{"compound": "KNaGdNbO5", "space_group": "P4/nmm, #129", "method": "r²SCAN", "site moments (Gd) [μB]": 6.90}
{"compound": "AcCmN2", "space_group": "R-3m, #166", "method": "r²SCAN", "site moments (Cm) [μB]": 6.56, "site moments (N) [μB]": -0.10}
{"compound": "Sc4Zr", "space_group": "I4/m, #87", "method": "r²SCAN", "site moments (Sc) [μB]": 0.11, "site moments (Zr) [μB]": -0.38}
{"compound": "FeCu6Zn5", "space_group": "Cmmm", "method": "r²SCAN", "site moments (Fe) [μB]": 3.03}
{"compound": "YUF6", "space_group": "Fm-3m, #225", "method": "r2SCAN+U", "site moments (U) [μB]": 2.50}
{"compound": "Ca2AgRuO6", "space_group": "R3, #146", "method": "r²SCAN", "site moments (Ag) [μB]": -0.43, "site moments (Ru) [μB]": 1.10}
{"compound": "CuRe2O8", "space_group": "P-1", "method": "r2SCAN+rVV10", "site moments (Cu) [μB]": 0.71}
{"compound": "Co2Ni5Pt", "space_group": "Pbam", "method": "r²SCAN", "site moments (Co) [μB]": 2.01, "site moments (Pt) [μB]": 0.38}
{"compound": "CuMg30NiO32", "space_group": "P4/mmm, #123", "method": "r2SCAN+U", "site moments (Cu) [μB]": -0.69, "site moments (Ni) [μB]": 1.69}
{"compound": "Sc3NbCo8", "space_group": "R3m, #160", "method": "r²SCAN", "site moments (Nb) [μB]": -0.51}
{"compound": "Cs2U2TiS6", "space_group": "C2/m", "method": "r2SCAN+rVV10", "site moments (U) [μB]": 2.17, "site moments (Ti) [μB]": 0.93}
{"compound": "TiCrRhZn", "space_group": "F-43m, #216", "method": "r²SCAN", "site moments (Ti) [μB]": -0.28, "site moments (Cr) [μB]": 3.12, "site moments (Rh) [μB]": 0.07}
{"compound": "Cs2MgU2Se6", "space_group": "C2/m, #12", "method": "r2SCAN+rVV10", "site moments (U) [μB]": 2.03}
{"compound": "CoPdAl2", "space_group": "P4/mmm, #123", "method": "r²SCAN", "site moments (Co) [μB]": 0.97, "site moments (Pd) [μB]": 0.04}
{"compound": "Sr4RhO6", "space_group": "R-3c", "expt.": "ordered moment = 0.66 μB (for Rh, at 3 K, by neutron diffraction, on a polycrystal)", "method": "r²SCAN", "site moments (Rh) [μB]": 0.52}
{"compound": "NiPd2Pt6", "space_group": "C2/m", "method": "r²SCAN", "site moments (Ni) [μB]": 1.17, "site moments (Pd) [μB]": 0.19}
{"compound": "HfZr3Mn8", "space_group": "R3m, #160", "method": "r²SCAN", "site moments (Hf) [μB]": -0.17}
{"compound": "Zr3Fe7Co2", "space_group": "R-3m, #166", "method": "r²SCAN", "site moments (Co) [μB]": 1.76}
{"compound": "RbK2Cu2Cl6", "space_group": "C2/m", "method": "r2SCAN+U+rVV10", "site moments (Cu) [μB]": 0.31}
{"compound": "AmICl", "space_group": "Pnma", "method": "r2SCAN+rVV10", "site moments (Am) [μB]": 6.61}
{"compound": "LiEu2IrO6", "space_group": "P21/c, #14", "method": "r²SCAN", "site moments (Eu) [μB]": 6.14, "site moments (Ir) [μB]": -0.98}
{"compound": "TlFeTc2O8", "space_group": "P-1", "method": "r2SCAN+U", "site moments (Fe) [μB]": 3.45, "site moments (Tc) [μB]": -0.20}
{"compound": "CsAg4Mn3Cl12", "space_group": "R32, #155", "method": "r2SCAN+U+rVV10", "site moments (Mn) [μB]": 4.31}
{"compound": "Cu2PuS3", "space_group": "P21/m", "method": "r2SCAN+rVV10", "site moments (Pu) [μB]": 4.20}